Computed values

Y4RuZn3 in P4/mmm
functional: r2SCAN
bandwidth of hyperbolic dispersion: 0.00 eV
mean ε2 over 800–2500 nm (interband only, no Drude term): 20

GaCd$_{2}$AgSe$_{2}$S$_{2}$ in Cm
functional: r2SCAN+rVV10
formation enthalpy: -0.59 eV atom⁻¹

K$_{2}$H$_{2}$MnOF$_{5}$ in P2$_{1}$/m, neutral manganese interstitial, supercell of 44 atoms
functional: HSE06
remark: not the ground state; doubtful: the result may owe much to the strain of another method's geometry
calculated widest DOS gap near the Fermi level E$_{F}$: 2.204 eV
calculated highest occupied to lowest unoccupied eigenvalue gap: 0.272 eV

ZrIn$_{3}$Y$_{3}$Te$_{8}$ in R-3m
functional: HSE06
calculated band gap: 0.00 eV

PdAg$_{2}$BaF$_{6}$ in C2/m
functional: r2SCAN shifted to the HSE06 gap
refractive index at 589 nm for light polarized at 56° to a: 1.65
refractive index at 589 nm for light polarized along b: 1.72
refractive index (589 nm, 32° from c): 1.74

tantalum(IV) sulfide in R-3m
functional: r2SCAN+rVV10
density of states at the Fermi energy: 0.48 per eV per atom

Sn$_{3}$Pd$_{2}$Mg$_{3}$ in Cmcm
functional: r2SCAN
real part of the dielectric constant at a wavelength of 633 nm: -5.4
ε″(633 nm): 20

C$_{7}$H$_{11}$MnN$_{5}$O$_{7}$ in P-1
functional: r2SCAN+rVV10
G-modulus: 7.9 GPa
Young's modulus E: 21.1 GPa
Poisson ratio: 0.34
volumetric mass density: 1.90 g cm⁻³
K: 17.3 GPa
universal anisotropy index A^U: 3.3

C9H5ClN2O2 in P-1
functional: r2SCAN+rVV10
energy above hull (E$_{hull}$): 359 meV per atom
cohesive energy: 5.26 eV atom⁻¹
volumetric mass density: 1.79 g cm⁻³

AgIn2SbTe2 in Cmc21, at 300 K
functional: r2SCAN+rVV10
κ$_{lat}$: 1.5 W/(m·K)
isotopically pure lattice thermal conductivity: 1.5 W/(m·K)
lattice thermal conductivity including grain-boundary scattering (100 nm grains): 0.95 W/(m·K)
lattice thermal diffusivity: 1.3 mm²/s
C$_{V}$/V: 1.18 MJ/(m³ K)
heat-capacity-weighted anharmonic phonon linewidth as a percentage of frequency: 3.7

β-beryllium chloride
functional: r2SCAN
calculated band gap: 7.05 eV

ordered Mg$_{0.5}$Cd$_{0.5}$O in R3m, at a pressure of 2 GPa
functional: r2SCAN
unit-cell parameter a: 3.347 Å
c lattice constant: 16.96 Å
volumetric mass density: 5.109 g cm⁻³
average nearest-neighbor distance: 2.010 Å
minimum first-shell distance around Mg: 1.933 Å
maximum first-shell Mg–neighbour separation r$_{max}$: 2.017 Å

Mg6Rh2Cu in P-3m1
functional: r2SCAN
electric field gradient V$_{zz}$ at Rh: -1.41 ×10²¹ V/m²
Rh quadrupolar asymmetry parameter η$_{Q}$: 0.00
electric field gradient V$_{zz}$ at Cu: 0.86 ×10²¹ V/m²
Cu quadrupolar asymmetry parameter η$_{Q}$: 0.00
magnitude of the Cu quadrupole coupling constant: 4.57 MHz
highest Cu NQR frequency: 2.28 MHz

pyrite-type zinc peroxide, uniaxially strained by +2% along [110]
functional: GLLB-SC
calculated band gap: 4.06 eV
measured: ZnO2 (Pa-3): band gap 4.5 eV (nanostructure, optical measurement)

Co–Fe–Zr–B glass (55 at.% Co, 21 at.% Fe, 14 at.% Zr and 10 at.% B)
functional: r2SCAN
remark: a learned potential made the glass
specific mass: 7.94 g cm⁻³

C$_{8}$H$_{5}$NO$_{5}$ in P2$_{1}$/c
functional: r2SCAN+rVV10
energy above hull (E$_{hull}$): 462 meV per atom
cohesive energy: 5.13 eV atom⁻¹
volumetric mass density: 1.79 g cm⁻³